Computed values

We ran r2SCAN on orthorhombic VFe5Ca4O14 [Pma2, #28] and found that its largest atom-resolved magnetic moment is 3.57 μ_B, its volume magnetization μ0M is 0.00 T and its energetic preference for ferromagnetism over the lowest-lying alternative ordering is -237 meV per magnetic atom.
When orthorhombic RuBaF5 [P212121, #19] is calculated with r²SCAN+U (remark: the magnetic order is undecided), the largest atom-resolved magnetic moment is 0.64 μ_B, the volume magnetization μ0M is 0.12 T and the energetic preference for ferromagnetism over the lowest-lying alternative ordering is 0.0 meV per magnetic atom.
We ran r2SCAN on Co2O(AsO4) [C2/c] and found that its largest atom-resolved magnetic moment is 2.75 μ_B, its volume magnetization μ0M is 0.00 T and its energetic preference for ferromagnetism over the lowest-lying alternative ordering is -129 meV per magnetic atom.
When γ′-Co3Ti is calculated with r2SCAN, the largest atom-resolved magnetic moment is 1.33 μ_B, the volume magnetization μ0M is 0.71 T and the absolute DOS spin polarization at EF is 93 %.
When orthorhombic Ga5RhTi6 [Immm, #71] is calculated with r2SCAN (remark: the magnetic order is undecided), the largest atom-resolved magnetic moment is 0.56 μ_B, the volume magnetization μ0M is 0.00 T, the absolute DOS spin polarization at EF is 0.00 % and the energetic preference for ferromagnetism over the lowest-lying alternative ordering is -7 meV per magnetic atom.
We ran r2SCAN on monoclinic PdSc4Te [P21/m, #11] and found that its largest atom-resolved magnetic moment is 0.23 μ_B, its volume magnetization μ0M is 0.00 T, its absolute DOS spin polarization at EF is 0.00 % and its energetic preference for ferromagnetism over the lowest-lying alternative ordering is -4 meV per magnetic atom.
We ran HSE06 on rhombohedral InNi2O4 [R-3m, #166] (remark: the magnetic order is undecided) and found that its largest atom-resolved magnetic moment is 1.71 μ_B, its volume magnetization μ0M is 0.00 T and its energetic preference for ferromagnetism over the lowest-lying alternative ordering is -64 meV per magnetic atom.
We ran r²SCAN+rVV10 on monoclinic Ga2RuO7 [C2/m, #12] and found that its largest atom-resolved magnetic moment is 0.56 μ_B, its volume magnetization μ0M is 0.00 T and its energetic preference for ferromagnetism over the lowest-lying alternative ordering is -54 meV per magnetic atom.
We ran r2SCAN on orthorhombic Cu2Li2O3 [Immm, #71] and found that its largest atom-resolved magnetic moment is 0.57 μ_B and its volume magnetization μ0M is 0.00 T.
When Laves phase Fe3U2Ge is calculated with r2SCAN, the largest atom-resolved magnetic moment is 2.33 μ_B, the volume magnetization μ0M is 0.25 T and the absolute DOS spin polarization at EF is 44 %. Measurements on it find a saturation moment per atom of 0.1667 μB (2 K, magnetisation).
When tetragonal ScLaSi [I4/mmm, #139] is calculated with r2SCAN, the largest atom-resolved magnetic moment is 0.25 μ_B, the volume magnetization μ0M is 0.15 T, the absolute DOS spin polarization at EF is 61 % and the energetic preference for ferromagnetism over the lowest-lying alternative ordering is 7 meV per magnetic atom.
We ran r2SCAN on tetragonal TaMnCu6S8 [P-4m2, #115] (remark: the magnetic order is undecided) and found that its largest atom-resolved magnetic moment is 2.27 μ_B, its volume magnetization μ0M is 0.07 T and its energetic preference for ferromagnetism over the lowest-lying alternative ordering is 3 meV per magnetic atom.